formula, symmetry, case, theory, remark, result, measured
amorphous Hf65Sc35 oxide, -, -, r2SCAN+rVV10, a learned potential made the glass, mass density (ρ) 7.64 g cm⁻³, -
ZrNb4, R-3m, -, OFR2, -, average DOS within approximately ±0.2 eV of the Fermi level 1.497 states/eV per atom, -
monolayer phosphorene on 1T-TaS2, -, -, r2SCAN+rVV10 with HSE06 band edges, "this method failed a lab check: a barrier's change between two contacts, against spectra", barrier height Φ_Bn 1.174 eV; barrier height Φ_Bp 0.343 eV, -
NiCrP, P-62m, -, r²SCAN, -, magnetisation μ_0M 0.99 T; spin polarization of the density of states at the Fermi level 50 %, "NiCrP (Pnma): net moment = 0.272 μB/atom (with 9.7% by weight of a second NiCrP phase, at 4.2 K, from an Arrott plot of magnetisation, on a polycrystal)"
BaRh2SnAs, I4mm, "Sb substituting for As, 1 in 5", BEEF-vdW, doubtful: it includes the strain energy of another functional's geometry, substitution energy E_sub 0.5 eV, -
SiO2, Ama2, -, r²SCAN, -, lowest photon energy hν with α ≥ 10 μm⁻¹ 8.495 eV; R at 589 nm 3.506 %; refractive index at a wavelength of 589 nm 1.461; Im(ñ) at 589 nm 0.000; refractive index at a wavelength of 193 nm 1.574; Im(ñ) at 193 nm 0.000, "SiO2 (quartz): refractive index = 1.544 (at 589 nm, uniaxial crystal)"
Pt3Ta2S8(010) surface, Pbam, "S termination above Pt and S, from the bulk band edges", r²SCAN, -, surface electron affinity χ 4.9 eV, -
Chevrel-phase Mo3S4, -, "I on the S site (4-fold site), 1 of 16 replaced", r2SCAN-L, -, calculated maximum bandgap in the neighbourhood of the Fermi energy 0.651 eV; calculated E_LUMO − E_HOMO 0.000 eV, "undoped Mo3S4 (Mo6PbS8 type, R-3): band gap = 0 eV (a metal, no gap)"
Ru5Mg2B4, Pbam, -, r²SCAN, -, EFG tensor eigenvalue V_zz for Mg 1.43 ×10²¹ V/m²; asymmetry parameter η of the Mg EFG tensor 0.67; magnitude of the Mg quadrupole coupling constant 6.89 MHz; maximum magnesium nuclear quadrupole resonance (NQR) frequency 1.92 MHz, -
WK6Rb6O6, R-3, -, r²SCAN, -, calculated density 2.18 g cm⁻³; energy relative to the most stable decomposition products 75 meV per atom; crystal binding energy relative to isolated atoms 3.05 eV per atom; electronic DOS g(E_F) 0.33 per eV per atom, -
U3Na2S8, C2/m, -, r2SCAN+rVV10, -, convex hull distance ΔE_hull 83 meV per atom; crystal binding energy relative to isolated atoms 5.00 eV per atom; calculated density 4.78 g cm⁻³; E_form (SOC) -1.568 eV per atom, -
LaGeBO5, P31, at a temperature of 600 K, r²SCAN, -, lattice thermal conductivity 2.1 W/m·K; lattice thermal conductivity without isotope scattering 2.2 W/m·K; lattice thermal conductivity including grain-boundary scattering (100 nm grains) 1.9 W/m·K; phonon thermal diffusivity D_ph 0.72 mm²/s; isochoric heat capacity Cv 2.98 MJ/(m³ K); mode-heat-capacity-weighted average anharmonic linewidth as a percentage of frequency 4.4, -
Ag2IrSr8, C2/m, -, r2SCAN+rVV10, -, total spin magnetic moment with spin-orbit coupling 0.85 μB per formula unit, -
Rb2Ge2PAs, P3m1, -, SOGGA11, -, E_form -0.1 eV per atom, -
"PtSi contact on Si(100), with As segregation", -, -, r²SCAN, -, interfacial energy per unit area (γ_int) 0.68 J/m2, -
Mg8Pt2Cu, C2/m, -, r²SCAN, -, calculated E_gap 0.0 eV, -